First-principles data

r²SCAN run on Ta2Ni2Ir (P4/mbm) finished: B_0 = 273 GPa
r²SCAN run on ZrTiGe (P-62m) finished: B_0 = 138 GPa
r²SCAN run on NbMoIr2 (P4/mmm) finished: B_0 = 303 GPa
r2SCAN+U run on Sr4CoMn2O9 (P1) finished: B_0 = 118 GPa
r²SCAN run on KEuPdO3 (C2/m) finished: B_0 = 82 GPa
r²SCAN run on Sc3Pt4Zn (P4/mmm) finished: B_0 = 159 GPa
r²SCAN run on DyAu2Al2 (P4/nmm) finished: B_0 = 114 GPa
r²SCAN run on Ba3Al2N4 (C2/c) finished: B_0 = 79 GPa
r²SCAN run on cubic As4O6 finished: B_0 = 9 GPa [experiment: bulk modulus = 10.78 GPa (high-pressure XRD)]
PET-OMat-S (machine-learned potential) run on TaIr2B4 (Immm) finished: B_0 = 310 GPa
SevenNet-0 (machine-learned potential) run on ZnGaAlSO3 (P1) finished: B_0 = 78 GPa
HSE06 run on Ir3In (Pm-3m) finished: B_0 = 279 GPa
r²SCAN run on Ag4Ga (I4/m) finished: B_0 = 98 GPa
GFN1-xTB (tight binding) run on Al4P3As (R3m) finished: B_0 = 69 GPa
r²SCAN run on InNbS2 (P-6m2) finished: B_0 = 57 GPa
r2SCAN+rVV10 run on OsIr2 (I4/mmm) finished: B_0 = 403 GPa
LDA run on Ta2AlC (P63/mmc) finished: B_0 = 214 GPa [experiment: bulk modulus = 251 GPa (MAX phase)]
PET-MAD-S 1.6 (machine-learned potential) run on Mo2Ga2C (P63/mmc) finished: B_0 = 158 GPa [experiment: bulk modulus = 139 GPa (synchrotron X-ray diffraction in a diamond anvil cell)]
PBEsol run on Zr3Pt3Ge2Si (P-62m) finished: B_0 = 191 GPa
r²SCAN run on Fe6AlSn (P4/mmm) finished: B_0 = 149 GPa
r2SCAN+rVV10 run on Ba2Cd2As3 (C2/m) finished: B_0 = 48 GPa
PBEsol run on Zr3PtGa5 (P-62m) finished: B_0 = 139 GPa
r²SCAN run on HoCu2Si2 (I4/mmm) finished: B_0 = 128 GPa
r²SCAN run on Sr2Cu3AgAs4 (P-4m2) finished: B_0 = 79 GPa